According to r2SCAN, YAlWO6 (P-31c) has an energy above the hull (EAH) of 28 meV atom⁻¹, an atomisation energy per atom of 6.71 eV/atom, a ρ<sub>calc</sub> of 6.22 g/cm3 and a formation energy with SOC of -3.068 eV/atom.
According to HSE06, Ag on Sn's site in Ag2SnSe2S (Cmc21) has a charge-state transition level (-1/-2) referenced to the VBM of 0.79 eV and a charge-state transition level (-1/-2) under the CBM of 0.03 eV.
According to r2SCAN+rVV10 with HSE06 band edges, the yttrium chromite (100)/cubic carbon(100) heterojunction has a valence-band offset (YCrO<sub>3</sub> minus C) of -1.05 eV and a conduction-band offset (YCrO<sub>3</sub> minus C) of -1.92 eV.
According to r2SCAN + SOC, electrons as charge carriers in Mg<sub>2</sub>HgTe<sub>3</sub> (No. 9) has a max. power factor/τ (T = 300 K) of 4.2 ×10¹⁰ W/(m K² s), a max. power factor/τ (T = 600 K) of 14 ×10¹⁰ W/(m K² s) and a max. power factor/τ (T = 900 K) of 24 ×10¹⁰ W/(m K² s).
At the r2SCAN level, Rb<sub>5</sub>Hg<sub>3</sub>F<sub>12</sub> (No. 189) (remark: metallic, and in good metals electrons carry most of the heat) shows a Pugh ratio (K/G) of 2.81, a longitudinal elastic wave velocity (v<sub>l</sub>) of 3.02 km/s, a sound velocity v<sub>T</sub> (shear mode) of 1.48 km/s, an average speed of sound of 1.67 km/s, a θ<sub>D</sub> of 184 K and a κ<sub>L</sub>,min of 0.46 W/m-K.
According to r2SCAN, a dilute Cu dopant in Hf<sub>2</sub>PdSb<sub>3</sub> (No. 115) (remark: it replaces Pd) has a ΔH<sub>soln</sub> (at solute saturation) of -0.25 eV and a volume change of -2.6 Å³ per solute atom.
According to HSE06, RbSrOs<sub>2</sub>O<sub>8</sub> (No. 12) has a largest sphere-integrated Os moment magnitude of 0.14 μ_B.
According to r2SCAN+rVV10, Pt2Se3S (P-3m1) has an electron affinity (EA) of a single layer of 4.44 eV, a single-layer thickness (outermost atoms, center to center) of 2.72 Å, a layer strain upon isolation from the bulk of -1.0 %, an interlayer spacing in the crystal of 5.30 Å and a min. interlayer contact length of 3.37 Å.
At the r2SCAN+rVV10 level, AgMgGaSe3 (Cm) (at 300 K) shows a κ<sub>L</sub> of 1.5 W/m-K, a monoisotopic lattice thermal conductivity of 1.6 W/m-K, a polycrystalline lattice thermal conductivity (100 nm grain size) of 1.1 W/m-K, a phononic thermal diffusivity of 0.99 mm²/s, a volumetric heat capacity at constant volume of 1.55 MJ/(m³ K) and a heat-capacity-weighted anharmonic linewidth (% of frequency) of 3.5.
According to r2SCAN+U, a LuV<sub>2</sub>O<sub>6</sub>(001) slab (No. 2) (outermost layer O, subsurface O and V) has a depth of empty surface states below the conduction band minimum of 0.15 eV and a mean tensile surface stress (τ<sub>11</sub> + τ<sub>22</sub>)/2 of 2.2 N/m.
According to r2SCAN+U, AcMnGeO5 (C2/c, #15) has an electron effective mass m<sub>n</sub>* (density of states) of 1.7 m_0, a N<sub>c</sub> at 300 K of 5.7e+19 cm^-3, an energy separation to the next conduction band of the same spin of 0.05 eV, a m<sub>h</sub>* of 4.1 m_0, a DOS effective mass m*<sub>DOS</sub> (holes) of 5.6 m_0 and an effective density of states at the valence band edge at 300 K of 3.3e+20 cm^-3.
According to r2SCAN, Ca<sub>4</sub>PdZn (No. 123) has a density of states at the Fermi level of 0.59 per eV per atom.
At the r2SCAN+rVV10 level, amorphous TiO<sub>2</sub>-ZrO<sub>2</sub>-PbO (molar ratio 57:23:20) (remark: a learned potential made the glass; this method failed its lab check; its conductivities tend to be low) shows an Allen-Feldman thermal conductivity at 600 K of 1.03 W/m-K.
According to r2SCAN+rVV10, KCeTe4 (P4/nbm) has a local magnetic moment on Ce of 0.98 μ_B.
At the HSEsol level, famatinite (Cu<sub>3</sub>SbS<sub>4</sub>) (remark: doubtful) shows a calculated band-gap energy of 0.77 eV. Experimentally, it has a band gap of 0.74 eV (famatinite, 298 K).
At the rVV10 level, C<sub>12</sub>H<sub>16</sub>CdN<sub>2</sub>S<sub>8</sub> (No. 12) (biaxially strained by -0.8% in the (010) plane) (remark: doubtful) shows a reciprocal of the direction-averaged inverse hole effective mass of 2.540 m_0.
According to r2SCAN+rVV10, Na<sub>2</sub>InGaBr<sub>4</sub> (No. 10) has a hole effective mass at 8 degrees from the direction perpendicular to the ab plane of 0.45 m_0, a m<sub>h</sub>* (∥ b) of 3.9 m_0 and a m<sub>h</sub> at 8° to [100] of 4.2 m_0.
At the mTASK level, Ga (No. 63) (under an applied pressure of 12 GPa) shows a calculated band-gap energy of 0.00 eV. Experimentally, Ga (Cmce) at ambient pressure has a band gap of 0 eV (a metal, no gap).
At the r2SCAN with HSE06 band edges level, Fe on the Ta site (Fe<sub>Ta</sub>) in BaTa<sub>2</sub>O<sub>6</sub> (No. 162) (at the defect's most favorable μ limit) shows an E<sub>f</sub>(q = 0, E<sub>F</sub> = E<sub>VBM</sub>) of 1.41 eV, an E<sub>f</sub>(q = -1, E<sub>F</sub> = E<sub>VBM</sub>) of 3.81 eV, an E<sub>f</sub>(q = -2, E<sub>F</sub> = E<sub>VBM</sub>) of 6.70 eV and an E<sub>f</sub>(q = -3, E<sub>F</sub> = E<sub>VBM</sub>) of 11.98 eV.
According to PBE0, the La-W pair (La<sub>Zr</sub>–W<sub>Hf</sub>) in HfZrO<sub>4</sub> (No. 7) (alloy with ordered site occupancy) (remark: La_Zr–W_Hf(-7) may not be converged; some electrons of La_Zr–W_Hf(-7) may be the host's own; the host may rearrange around La_Zr–W_Hf(-7); some electrons of W_Hf(-6) may be the host's own; W_Hf(-6) may not be converged; the host may rearrange around W_Hf(-6)) has a pair binding energy ((La<sub>Zr</sub>–W<sub>Hf</sub>)<sup>-7</sup> formed from La<sub>Zr</sub><sup>-1</sup> + W<sub>Hf</sub><sup>-6</sup>, > 0 is attractive) of -0.24 eV.
At the r2SCAN+rVV10 level, Rb2UNpSe6 (Fm-3m) shows a net magnetization of 0.11 T.
According to GW (G0W0@r2SCAN), Pb<sub>2</sub>ZrTiO<sub>6</sub> (No. 99) has a calculated band-gap energy of 3.77 eV.
According to r2SCAN, a Li<sub>2</sub>Mg<sub>3</sub>Si<sub>2</sub>(01-15) slab (No. 160) has a surface energy per unit area of 0.82 J/m².
At the r2SCAN + SOC level, GaAlSb<sub>2</sub> (No. 160) shows a SO split-off energy of 0.68 eV, a spin splitting ΔE<sub>VB</sub> of 0.00 meV, a spin-orbit-induced spin splitting in the conduction band of 7 meV and a conduction band spin splitting parameter α<sub>c</sub> of 0.80 eV Å.